HfN2OZr in I4mm, at a temperature of 600 K | DFT-r2SCAN | cubic anharmonicity of the forces at classical thermal amplitudes as a percentage of the harmonic term 18 | four-phonon scattering as a percentage of all scattering of heat-carrying phonons 18 | 100 × κC/(κP + κC) 4
GePtY2 in Pmn21 | DFT-r2SCAN | volumetric mass density 8.13 g/cc | ΔE vs. competing phases 13 meV atom⁻¹ | energy of cohesion 5.64 eV/atom | density of states at the Fermi level 0.11 per eV per atom
NdPuZn2Sb2O2 in P4mm | DFT-r2SCAN (remark: 4f levels left out) | E_above_hull 7 meV atom⁻¹ | volumetric mass density 7.99 g/cc | total moment (4f moments not included) 0.00 μB per formula unit
FeMoSi in F-43m, at a temperature of 600 K | DFT-r2SCAN | lattice heat conductivity 19 W/m-K | lattice thermal conductivity without isotope scattering 20 W/m-K | lattice thermal conductivity including grain-boundary scattering (100 nm grains) 13 W/m-K | lattice contribution to the thermal diffusivity 6.7 mm²/s | constant-volume volumetric heat capacity ρc_v 2.87 MJ/(m³ K) | heat-capacity-weighted anharmonic linewidth (% of frequency) 0.77
TlI (010)/SrSb2O6 (10-11) interface | r2SCAN+rVV10 with HSE06 band edges | VBO (TlI relative to SrSb2O6) 2.89 eV | CBO (TlI relative to SrSb2O6) 0.287 eV
AuHfLu2 in P4/mmm | DFT-HSE06 | density of states within about 0.2 eV of the Fermi energy 0.774 states/eV per atom | mean Fermi speed 3.577 10⁵ m/s | arithmetic mean of the Voigt and Reuss shear moduli 39.17 GPa | E_Hill 100.4 GPa | stiffness matrix element C11 136.5 GPa | stiffness matrix element C12 37.54 GPa
Ca2GeNSr in P4/mmm | DFT-r2SCAN | volume-specific absorption cross-section σ_abs/V of a small sphere in H₂O (400–700 nm) 8.3 μm²/μm³ | volume-specific absorption cross-section σ_abs/V of a small sphere in H₂O (700–1350 nm) 17 μm²/μm³
Al4CrMn in P4/mmm | DFT-r2SCAN | ε1 at 633 nm 10 | ε″(633 nm) 19
Ag4CaLa3 in P4/mmm | DFT-r2SCAN | occupation n_5d per La atom 2.4 | normalized first moment of the occupied La 5d projected density of states about EF -1.68 eV | occupation n_4f per La atom 0.1 | normalized first moment of the occupied La 4f projected density of states about EF -1.58 eV | occupation n_4d per Ag atom 9.8 | normalized first moment of the occupied Ag 4d projected density of states about EF -5.03 eV
As2Mg in I4122, Ge dopant on an As site (Ge_As), at the allowed chemical potentials that minimize its formation energy | r2SCAN with HSE06 band edges | E_f(q = +3, EF = E_VBM) 1.34 eV | E_f(q = +2, EF = E_VBM) 1.32 eV | E_f(q = +1, EF = E_VBM) 1.07 eV | E_f(q = 0, EF = E_VBM) 1.47 eV | E_f(q = -1, EF = E_VBM) 2.09 eV
Ag2AuZn7 in Cm | DFT-r2SCAN | width of the hyperbolic region 0.00 eV | mean imaginary dielectric constant ε₂ due to interband transitions at wavelengths of 800 to 2500 nm 44
MgSe5Sn4 in R-3m | DFT-PBEsol | compression modulus 57 GPa
La2ZnSnBi3 in P-4m2 | r2SCAN+rVV10 | EFG Vzz (La) -4.48 ×10²¹ V/m² | La quadrupolar asymmetry parameter ηQ 0.64 | La NQCC (absolute value) 22.3 MHz | highest NQR transition frequency for La 4.58 MHz | EFG Vzz (Zn) 1.24 ×10²¹ V/m² | Zn quadrupolar asymmetry parameter ηQ 0.00
AsPdSr in P63/mmc | DFT-r2SCAN | 11 component of the elastic stiffness tensor in Voigt notation 141 GPa | 12 component of the elastic stiffness tensor in Voigt notation 83.5 GPa | 13 component of the elastic stiffness tensor in Voigt notation 34.3 GPa | 33 component of the elastic stiffness tensor in Voigt notation 90.7 GPa | 44 component of the elastic stiffness tensor in Voigt notation 28.0 GPa
amorphous Zr89Ta11 oxide | r2SCAN+rVV10 (remark: a learned potential made the glass) | specific heat capacity in the harmonic approximation at 100 K 0.165 J g⁻¹ K⁻¹ | specific heat capacity in the harmonic approximation at 150 K 0.260 J g⁻¹ K⁻¹ | specific heat capacity in the harmonic approximation at 200 K 0.335 J g⁻¹ K⁻¹ | specific heat capacity in the harmonic approximation at 250 K 0.390 J g⁻¹ K⁻¹ | specific heat capacity in the harmonic approximation at 300 K 0.429 J g⁻¹ K⁻¹ | specific heat capacity in the harmonic approximation at 400 K 0.479 J g⁻¹ K⁻¹
zinc blende gallium mononitride in F-43m | DFT-r2SCAN | cell volume per atom 11 Å³/atom; vs experimental value: GaN (P63mc): volume 11.52 Å³/atom (diffraction)
Cs3F7La in Cm | DFT-r2SCAN | average volume of cesium atoms by Bader partitioning 36.6 Å3 | average volume of lanthanum atoms by Bader partitioning 18.8 Å3 | average volume of fluorine atoms by Bader partitioning 18.0 Å3
Ga2Te2Se in Cc | r2SCAN + SOC | electrical conductivity per relaxation time σ/τ of the undoped material in its most conductive direction at 600 K 1.3e-05 ×10¹⁸ per Ω m s | electrical conductivity per relaxation time σ/τ of the undoped material in its most conductive direction at 900 K 0.0021 ×10¹⁸ per Ω m s | relaxation-time-normalized conductivity at 600 K (undoped, second-highest principal value) 1.3e-05 ×10¹⁸ per Ω m s | relaxation-time-normalized conductivity at 900 K (undoped, second-highest principal value) 0.0020 ×10¹⁸ per Ω m s | smallest principal value of intrinsic σ/τ at 900 K 0.0012 ×10¹⁸ per Ω m s
V2W3 in P-1 | DFT-r2SCAN | interband part of Im ε(ω) at a photon energy of 3 eV 20 | interband part of Im ε(ω) at a photon energy of 5 eV 22
CsDyGeI6 in P312 | r2SCAN+rVV10 | me* in the ab plane 2.7 m_0 | me* along c 5.7 m_0
MgHgSe2 in I-42d | r2SCAN+rVV10 | EFG Vzz (Mg) -0.20 ×10²¹ V/m² | Mg quadrupolar asymmetry parameter ηQ 0.00 | Mg NQCC (absolute value) 0.979 MHz | highest NQR transition frequency for Mg 0.294 MHz | EFG Vzz (Se) -12.9 ×10²¹ V/m² | Se quadrupolar asymmetry parameter ηQ 0.83
lithium metagermanate (Li2GeO3) in Cmc21, Ge-on-Li antisite defect (Ge_Li) | DFT-HSE06 | (1+/3+) defect level above the top of the valence band 2.43 eV | (1+/3+) defect level below the bottom of the conduction band 3.24 eV
YNbB4 in Pbam | DFT-r2SCAN | calculated E_gap 0.0 eV
Ir2LaSi in I41/amd | DFT-r2SCAN | compression modulus 170 GPa
Al19Co6U2 in C2/m | DFT-r2SCAN | occupation n_3p per Al atom 2.1 | normalized first moment of the occupied Al 3p projected density of states about EF -3.90 eV
γ-TiAl in P4/mmm, dilute Ag solute | DFT-r2SCAN (remark: it replaces Al; with a chemical potential of -0.74 eV for the replaced atom) | impurity solution energy relative to its pure element 0.15 eV
Al4NiSi2Th in P4/mmm | DFT-r2SCAN | EFG Vzz (Th) 21.6 ×10²¹ V/m² | Th quadrupolar asymmetry parameter ηQ 0.00 | Th NQCC (absolute value) 1621 MHz | highest NQR transition frequency for Th 486 MHz | EFG Vzz (Ni) 3.41 ×10²¹ V/m² | Ni quadrupolar asymmetry parameter ηQ 0.00
Cl4I3Nb3Se in P3m1 | DFT-HSE06 | calculated direct gap Eg^dir 1.65 eV | calculated band gap including spin-orbit coupling 1.44 eV | calculated spin-orbit-corrected direct band-gap energy 1.49 eV
Bi2CaIn2 in Cmcm | r2SCAN+rVV10 | distance between nearest bismuth atoms 3.23 Å | distance between nearest indium atoms 3.23 Å | nearest-neighbour bond length d(In–Bi) 3.25 Å | nearest-neighbour bond length d(Ca–Bi) 3.30 Å
Rb5CuSbAs in R3m | rev-vdW-DF2 | compression modulus 16 GPa
Au2BiLa5 in I4/mcm | r2SCAN+rVV10 | E_form -0.8 eV/atom
BiLaO2Se in P21/m | DFT-r2SCAN | F_vib(50 K) 38 meV atom⁻¹ | F_vib(100 K) 34 meV atom⁻¹ | F_vib(200 K) 15 meV atom⁻¹ | F_vib(298 K) -13 meV atom⁻¹ | F_vib(600 K) -142 meV atom⁻¹ | F_vib(1000 K) -372 meV atom⁻¹